Calculated properties

r2SCAN+U+rVV10 gives KSrMnCl₆ (No. 15) a J_s of 0.18 T. DFT (r2SCAN) gives SrVRh₂ (No. 123) a J_s of 0.12 T and a P(E_F) of -14 %. r2SCAN+U predicts that Na₄MnO₄ (No. 2) has a J_s of 0.29 T. Measurements on CeRuPO (P4/nmm) find a saturation moment per atom of 0.3 μB (tetragonal ZrCuSiAs type, single crystal, in a saturating field, in the basal plane, magnetization). DFT (r2SCAN) gives CeRuPO (No. 129) a J_s of 0.13 T and a P(E_F) of 74 %. DFT (r2SCAN) predicts that RbK2GdV2O8 (P-3m1) has a J_s of 0.34 T. DFT (r2SCAN) predicts that LiCu₅F₁₂ (No. 65) has a J_s of 0.35 T and a P(E_F) of -100 %. DFT (r2SCAN) gives PbU2S5 (P21/c) a J_s of 0.25 T. DFT (r2SCAN) predicts that NaBa3Eu3Si6O20 (Ama2) has a J_s of 0.43 T. DFT (r2SCAN) predicts that La₁₂Ga₅Al (No. 71) has a J_s of 0.027 T and a P(E_F) of -4 %. r2SCAN+rVV10 gives C11H14Cl2F4N2OOs (P-1) a J_s of 0.066 T. DFT (r2SCAN) predicts that YNb₄S₈ (No. 194) has a J_s of 0.021 T and a P(E_F) of -22 %. r2SCAN+rVV10 gives C₁₄H₁₄CuN₄O₈ (No. 2) a J_s of 0.032 T.